1. Ca2Ni3Ge in P63/mmc: r²SCAN energy above hull 74 meV/atom, cohesive energy 3.97 eV/atom, states at Fermi level 0.67 per eV per atom, unenhanced Sommerfeld coefficient 9.48 mJ/(mol K²), density 5.72 g/cm³
2. Sn5TeSe4 in C2/m: r2SCAN+rVV10 energy above hull 40 meV/atom, cohesive energy 3.46 eV/atom, states at Fermi level 0.006 per eV per atom, unenhanced Sommerfeld coefficient 0.13 mJ/(mol K²), density 6.21 g/cm³, formation energy with spin-orbit coupling -0.388 eV/atom
3. Tm(OH)2Cl in Pnma: r2SCAN+rVV10 isochoric heat capacity (50 K) 17.4 J/(mol K), isochoric heat capacity (100 K) 43.2 J/(mol K), isochoric heat capacity (200 K) 78.0 J/(mol K), isochoric heat capacity (298 K) 97.8 J/(mol K), isochoric heat capacity (600 K) 121.2 J/(mol K), isochoric heat capacity (1000 K) 130.8 J/(mol K)
4. Ni2RuIr in I-4m2: r²SCAN energy above hull 41 meV/atom, cohesive energy 5.67 eV/atom, states at Fermi level 0.87 per eV per atom, unenhanced Sommerfeld coefficient 8.16 mJ/(mol K²), density 14 g/cm³, formation energy with spin-orbit coupling 0.009 eV/atom
5. Mo2Cr3B2 in C2/m: r²SCAN energy above hull 74 meV/atom, cohesive energy 5.10 eV/atom, states at Fermi level 0.49 per eV per atom, unenhanced Sommerfeld coefficient 8.05 mJ/(mol K²), density 7.99 g/cm³
6. Hf2TiSiO8 in I-4m2: PET-OMAD-S (machine-learned potential) mean linear thermal expansion coefficient at 300 K 3.373 10⁻⁶/K, mean Grüneisen parameter at 300 K 0.829, heat capacity at constant pressure at 300 K 215.0 J/(mol K), entropy at 298.15 K 212.8 J/(mol K)
7. AuNiP in P4/nmm, on the lattice of RhNiP: PBEsol+DMFT electronic heat capacity coefficient γ 4.023 mJ/(mol K²)
8. amorphous Ni55Zr26N10W9: r²SCAN (remark: a learned potential made the glass) vibrational entropy at 300 K 3.78 k_B per atom, zero-point energy 36.9 meV/atom
9. Na2SiO3 in Cmc21: r²SCAN isochoric heat capacity (50 K) 13.8 J/(mol K), isochoric heat capacity (100 K) 46.8 J/(mol K), isochoric heat capacity (200 K) 87.6 J/(mol K), isochoric heat capacity (298 K) 108.6 J/(mol K), isochoric heat capacity (600 K) 134.4 J/(mol K), isochoric heat capacity (1000 K) 143.4 J/(mol K) [measured: heat capacity 111.9 J/(mol K) (orthorhombic, 298 K)]
10. Sr5Mg2In in Pbam: r²SCAN energy above hull 67 meV/atom, cohesive energy 2.00 eV/atom, states at Fermi level 0.77 per eV per atom, unenhanced Sommerfeld coefficient 14.64 mJ/(mol K²), density 3.08 g/cm³
11. RuO2 in P42/mnm, double counting: following, bands: pbesol, kelvin: 600: PBEsol+DMFT at 600 K with no U on the anions, paramagnetic paramagnet's gap by DMFT 0.0 eV, mass enhancement by DMFT 1.20, electronic heat capacity coefficient γ by DMFT, per formula unit 5.1 mJ/(mol K²), paramagnet's largest lasting local moment along one axis by DMFT 0.20 μB, largest instantaneous local moment along one axis by DMFT 1.51 μB [measured: RuO2 (P42/mnm): band gap 0 eV (a metal, no gap), Sommerfeld coefficient 5.13 mJ/(mol K²) (from 1.1 to 10 K, from the heat capacity, on a single crystal)]
12. BaMgPt2O6 in P-31m: r2SCAN, harmonic, at constant volume harmonic heat capacity at 298 K by r2SCAN 186 J/(mol K)
13. Ti9Ru15Ge8 in F-43m: r2SCAN, harmonic, at constant volume harmonic heat capacity at 298 K by r2SCAN 733 J/(mol K)
14. Pt6Ga8Al in R-3: r²SCAN energy above hull 22 meV/atom, cohesive energy 4.72 eV/atom, states at Fermi level 0.21 per eV per atom, unenhanced Sommerfeld coefficient 7.3 mJ/(mol K²), density 11.92 g/cm³, formation energy with spin-orbit coupling -0.671 eV/atom
15. TiCd2 in P4/nmm: PBEsol+DMFT electronic heat capacity coefficient γ 6.033 mJ/(mol K²)
16. V3C2N in Immm: PBEsol+DMFT electronic heat capacity coefficient γ 11.574 mJ/(mol K²)